DFT results

formula  space group  system  method  remark  result  experimental value
CuGaInZr  Pmmm  -  r2SCAN  -  R at λ = 450 nm 53 %; R at λ = 550 nm 51 %; R at λ = 633 nm 48 %; R at λ = 650 nm 47 %  -
VB2  R-3m  +1.6% uniaxial strain along [0001], other dimensions held  r2SCAN  -  density of states N(E) averaged over approximately EF ± 0.2 eV 0.193 states/eV per atom; energy difference ΔE with respect to the unstrained lattice 3.995 meV/atom; tension-positive uniaxial stress 9.213 GPa  -
BrGe2ISi2  P2/m  (001) slab  r²SCAN+rVV10  -  E_surf 0.13 J/m^2  -
Ba4NaO12Sb3  Im-3m  antimony antisite on the sodium site (Sb_Na), at the defect's most favorable μ limit  r²SCAN with HSE06 band edges  further charges may be stable  E_form (EF at midgap) -1.56 eV  -
Co2CuAl4  C2/m  -  PET-OMat-S (machine-learned potential)  -  compression modulus 108 GPa  -
C6H16I4N2Pb  P21/c  -  r²SCAN+rVV10 shifted to the HSE06 gap  -  n(589 nm) for E ⊥ bc 2.02; n (E ∥ c, λ = 589 nm) 2.12; refractive index n along [010] at λ = 589 nm 2.14  -
AmSb3O9  Cmcm  -  r2SCAN  -  calculated band gap 0.66 eV  -
AlBGa4N6  R3  -  PET-OMat-S+D3(BJ) (machine-learned potential)  -  G_VRH 129.6 GPa; VRH Young's modulus 319.6 GPa; second-order elastic constant C11 386.1 GPa; second-order elastic constant C12 128.3 GPa; second-order elastic constant C13 90.24 GPa; second-order elastic constant C33 405.5 GPa  -
CoBr2  P-3m1  (10-11) surface, ending in Br over Co, from the bulk band edges  HSE06  -  valence band maximum below the vacuum level 7.92 eV  -
IrO3Sr  C2/c  -  r2SCAN  -  calculated fundamental gap including spin–orbit effects 0.00 eV  IrO3Sr (Pnma): band gap = 0 eV (a metal, no gap)
Au7In3  P-1  -  r2SCAN  -  PDOS(EF) of gold 5d orbitals per eV per atom of Au 0.082; PDOS(EF) of indium 5s orbitals per eV per atom of In 0.13; PDOS(EF) of indium 5p orbitals per eV per atom of In 0.36  -
WNi3  I4/mmm  -  r2SCAN  -  magnetization M 0.00 μ_B/atom  -
orthorhombic beryllium silicon nitride  -  -1% equibiaxial strain in (010)  r2SCAN  -  average electron effective mass 0.47 m0  -
AsRuTa  F-43m  -  r²SCAN with spin–orbit coupling  The undoped crystal's own electrons and holes change the coefficient by 10 μV/K or more up to 10¹⁹ per cm³ at 900 K, and the second set's often at heavier doping and lower temperature too. Those values hang on the gap, and on giving electrons and holes the same relaxation time. r2SCAN usually makes a gap too narrow. HSE06 gives these bands a gap of 1.32 eV  thermoelectric power of the undoped crystal at 600 K -253 μV/K; thermoelectric power of the undoped crystal at 900 K -168 μV/K  -
C4NTi5  R-3m  -  r2SCAN  -  small-sphere absorption in water over the 400–700 nm range 11 μm²/μm³; small-sphere absorption in water over the 700–1350 nm range 7.5 μm²/μm³  -
AlO5SiY  Pbam  -  G0W0 with the Bethe-Salpeter equation (from r²SCAN)  -  calculated G0W0+BSE optical gap 6.98 eV; lowest direct exciton energy (G0W0+BSE) 7.00 eV; calculated excitonic binding energy entering the optical bandgap 0.57 eV  -
NbCoIrGa  I-4m2  -  r2SCAN  -  R at λ = 450 nm 57 %; R at λ = 550 nm 54 %; R at λ = 633 nm 57 %; R at λ = 650 nm 58 %  -
MnMoV2  Pmma  -  HSE06  -  density of states N(E) averaged over approximately EF ± 0.4 eV 0.453 states/eV per atom  -
Au6SbSn2  C2/m  -  r2SCAN  -  width of the energy range where the principal components of Re ε differ in sign 0.00 eV; ⟨ε2^inter⟩ (800–2500 nm) 62  -
CoBr2·4H2O  P21/c  -  r²SCAN+U+rVV10  -  rigidity modulus 10.1 GPa; modulus of elasticity 25.9 GPa; Poisson's coefficient ν 0.28; mass density 2.86 g/cm^3; hydrostatic bulk modulus 18.3 GPa; A^U 1.3  -
MgZr2  R-3m  -  r2SCAN  -  magnetization M 0.00 μ_B/atom  -
PbSnTi2Zr2  I4mm  -  r2SCAN  -  V/N 21.3 Å^3/atom  -
molybdenum trioxide (MoO3)  Pc  -  r2SCAN  -  electronic dielectric constant 5.26; ionic part of the relative permittivity 15.0; n 2.29; double refraction 0.267; R (below Eg) 0.154; electronic polarizability 7.60 Å³ per formula unit  MoO3 (Pnma): electronic permittivity = 5 (300 K, average over directions), refractive index = 2.3
Al4Cu2Zr  P21/m  -  r2SCAN  -  V/N 15.3 Å^3/atom  -
ZrP2  Pnma  (100) surface, ending in 2 P over Zr  r2SCAN  -  average surface stress (fxx + fyy)/2 (positive in tension) 0.7 N/m  -
Li(110) on top of Sb2Te(0001), fit 2  -  -  r²SCAN+rVV10  -  minimum interfacial distance 2.66 Å; work function of the film minus that of the substrate -1.08 eV  -
Fe6Sn2C  P-3m1  -  r2SCAN  -  mass density 8.29 g/cm^3; cohesion energy 4.53 eV atom⁻¹; density of states at the Fermi energy 0.61 per eV per atom  -
Co2Fe3Pt  P-3m1  (10-10) slab, 3.5 Å thin film  PBEsol  -  mean NN distance 2.268 Å; distance between the top and bottom atomic planes of the slab 2.377 Å; minimum atomic pair distance r_min 2.164 Å  -
MgHgCd2Se4  I-42m  at 300 K  r²SCAN+rVV10  -  lattice thermal conductivity κL 1.4 W m⁻¹ K⁻¹; isotopically pure κph 1.4 W m⁻¹ K⁻¹; κ_lat (grain size 100 nm) 0.89 W m⁻¹ K⁻¹; lattice thermal diffusivity (D_lat) 0.96 mm²/s; heat capacity at constant volume (Cv) 1.42 MJ/(m³ K); Cv-weighted anharmonic phonon linewidth as % of frequency 3.6  -
AsGe2Hg2P3  C2  (001) slab, terminated by Hg over P  r2SCAN  -  vacuum work function 5.01 eV  -
HgMgS2  Cm  (010) slab, 3.8 Å thin film  r2SCAN  -  valence band maximum below the vacuum level 6.20 eV  -
CaLa2FeO6  C2/m  -  r²SCAN+U  -  elastic tensor component C11 230 GPa; elastic tensor component C12 74.4 GPa; elastic tensor component C13 94.6 GPa; elastic tensor component C22 220 GPa; elastic tensor component C23 113 GPa; elastic tensor component C33 216 GPa  -